{"formula": "CuPt₂B₂", "sg": "#164", "xc": "r²SCAN", "density [g/cm³]": 13.05, "energy above competing phases [meV/atom]": 136, "cohesive energy [eV/atom]": 5.59, "states at Fermi level [per eV per atom]": 0.28}
{"formula": "α-quartz silica", "sg": "#154", "case": "S replacing O", "xc": "PBE0", "remark": "S_O(+2) may not be converged; the host may rearrange around S_O(+2)", "transition level above valence band (+2/+1) [eV]": 0.44}
{"formula": "CsC₄O₃N₂H₄Br", "sg": "#14", "xc": "r²SCAN", "energy of formation [eV/atom]": -0.78}
{"formula": "rhombohedral cesium lead fluoride", "xc": "r²SCAN", "elastic constant (C11) [GPa]": 47.4, "elastic constant (C12) [GPa]": 38.6, "elastic constant (C13) [GPa]": 23.2, "elastic constant (C33) [GPa]": 39.9, "elastic constant (C44) [GPa]": 8.0, "elastic constant (C14) [GPa]": -0.5}
{"formula": "AlZnPt₂", "sg": "#123", "xc": "r²SCAN", "volume [Å³/atom]": 14.3}
{"formula": "Sn₂PdSrSi", "sg": "#107", "xc": "r²SCAN", "field gradient Vzz (Sr) [×10²¹ V/m²]": 2.78, "field gradient's asymmetry (Sr)": 0.00, "quadrupole coupling size (Sr) [MHz]": 20.5, "highest NQR line (Sr) [MHz]": 3.42, "field gradient Vzz (Pd) [×10²¹ V/m²]": -4.00, "field gradient's asymmetry (Pd)": 0.00}
{"formula": "Co₂ScB₂", "sg": "#70", "xc": "SevenNet-l3i5 (machine-learned potential)", "remark": "doubtful: it relaxed to a cell whose proportions differ from the given one's by over 8%", "volume [Å³/atom]": 11.3}
{"formula": "C₆H₈N₂O₃", "sg": "#15", "case": "pressurized to 3 GPa", "xc": "r2SCAN+D3(BJ)", "lattice constant a [Å]": 18.01, "lattice constant b [Å]": 3.360, "lattice constant c [Å]": 19.62, "density [g/cm³]": 1.775, "mean distance to the nearest neighbour [Å]": 1.097, "shortest distance from N to its first shell of neighbours [Å]": 1.025, "measured": "C6H8N2O3 (C2/c): a = 18.747, b = 3.813, c = 20.481 Å (single crystal, 298 K, single-crystal X-ray diffraction, on the paper's own axes)"}
{"formula": "UGaLiBr₆", "sg": "#163", "xc": "r2SCAN+U", "electron density of states mass [m_e]": 13, "effective density of conduction states at 300 K [per cm³]": 1.2e+21, "distance to the next conduction band of its spin [eV]": 0.00, "distance to the conduction bottom of the other spin [eV]": 1.09, "hole mass [m_e]": 1.0, "hole density of states mass [m_e]": 0.68}
{"formula": "rock-salt PbSe", "sg": "Fm-3m", "xc": "QSGW", "theoretical band gap [eV]": 0.99, "measured": "band gap 0.27 eV (cubic, 300 K)"}
{"formula": "MoVCrN₃", "sg": "#156", "xc": "GGA-PBEsol", "remark": "doubtful", "bulk modulus [GPa]": 314}
{"formula": "cobalt antimony sulfide", "sg": "#29", "xc": "r²SCAN", "electron density of states mass [m_e]": 3.7, "effective density of conduction states at 300 K [per cm³]": 1.8e+20, "distance to the next conduction band [eV]": 0.00, "hole mass [m_e]": 0.71, "hole density of states mass [m_e]": 2.2, "effective density of valence states at 300 K [per cm³]": 8.3e+19}
{"formula": "CuAgSr₂F₈", "sg": "#2", "xc": "r²SCAN", "bulk over shear modulus": 1.94, "longitudinal sound speed [km/s]": 4.27, "transverse sound speed [km/s]": 2.36, "mean sound speed [km/s]": 2.63, "Debye temperature [K]": 317, "minimum lattice thermal conductivity [W/(m K)]": 0.82}
{"formula": "IrNiFeTa", "sg": "#47", "xc": "r²SCAN", "elastic constant (C44) [GPa]": 164, "elastic constant (C55) [GPa]": 158, "elastic constant (C66) [GPa]": 181}
{"formula": "amorphous Al56Zr39Ti5 oxide", "xc": "r2SCAN+rVV10", "remark": "a learned potential made the glass", "harmonic heat capacity (100 K) [J/(g K)]": 0.194, "harmonic heat capacity (150 K) [J/(g K)]": 0.323, "harmonic heat capacity (200 K) [J/(g K)]": 0.433, "harmonic heat capacity (250 K) [J/(g K)]": 0.520, "harmonic heat capacity (300 K) [J/(g K)]": 0.586, "harmonic heat capacity (400 K) [J/(g K)]": 0.673}
{"formula": "RbOH·H₂O", "sg": "#36", "case": "Rb-site vacancy", "xc": "r2SCAN with HSE06 band edges", "remark": "further charges may be stable", "zero phonon line (electron capture at charge 0) [eV]": 3.81, "relaxation energy (electron capture at charge 0) [eV]": 2.37, "mean phonon energy (electron capture at charge 0) [meV]": 126, "classical barrier to nonradiative capture (electron capture at charge 0) [eV]": 0.22, "emission peak if radiative (electron capture at charge 0) [eV]": 1.45, "emission width at 300 K (electron capture at charge 0) [eV]": 1.29}
{"formula": "ZrHfAlC", "sg": "P-3m1", "xc": "GGA-PBEsol", "volume [Å³/atom]": 16.6}
{"formula": "A15 SnV₃", "case": "non-spin-polarized", "xc": "r²SCAN", "volume [Å³/atom]": 15.0, "measured": "SnV3 (Pm-3n): volume 15.44 Å³/atom (diffraction)"}
{"formula": "Ca2HfVO6", "sg": "P21/c", "xc": "r2SCAN+U", "field gradient Vzz (Ca) [×10²¹ V/m²]": -2.38, "field gradient's asymmetry (Ca)": 0.19, "quadrupole coupling size (Ca) [MHz]": 2.35, "highest NQR line (Ca) [MHz]": 0.501, "field gradient Vzz (Hf) [×10²¹ V/m²]": 14.3, "field gradient's asymmetry (Hf)": 0.23}
{"formula": "Na2SiAs2", "sg": "Ibam", "xc": "r²SCAN", "mean Bader charge (Na) [e]": 0.84, "mean Bader charge (Si) [e]": 1.16, "mean Bader charge (As) [e]": -1.42}
{"formula": "InNi₂Nb", "sg": "#225", "xc": "PET-OMat-S (machine-learned potential)", "lowest optical phonon at the zone centre (negative if imaginary) [cm⁻¹]": 128.7}
{"formula": "MgZnSnO4", "sg": "P4122", "case": "temperature: 300, grain: 20", "xc": "r²SCAN", "lattice thermal conductivity in its best direction at 300 K by the Boltzmann equation in r2SCAN [W/(m K)]": 16.01, "mean lattice thermal conductivity with one isotope of each element at 300 K by the Boltzmann equation in r2SCAN [W/(m K)]": 15.21, "share of the heat-carrying phonons' scattering that is by four-phonon collisions at 300 K by the Boltzmann equation in r2SCAN [%]": 3.0, "free path beyond which half of the heat is carried at 300 K by the Boltzmann equation in r2SCAN [nm]": 174.8, "lattice thermal conductivity along a at 300 K by the Boltzmann equation in r2SCAN [W/(m K)]": 14.31, "lattice thermal conductivity along b at 300 K by the Boltzmann equation in r2SCAN [W/(m K)]": 14.31}
{"formula": "ZnAu2F8", "sg": "P21/c", "case": "Li on Zn's site, in the growth that favours it most", "xc": "r2SCAN with HSE06 band edges", "remark": "further charges may be stable", "formation energy with Fermi level in mid gap [eV]": 0.41}
{"formula": "UBaRbSe₄", "sg": "#107", "xc": "HSE", "theoretical least direct gap [eV]": 1.63}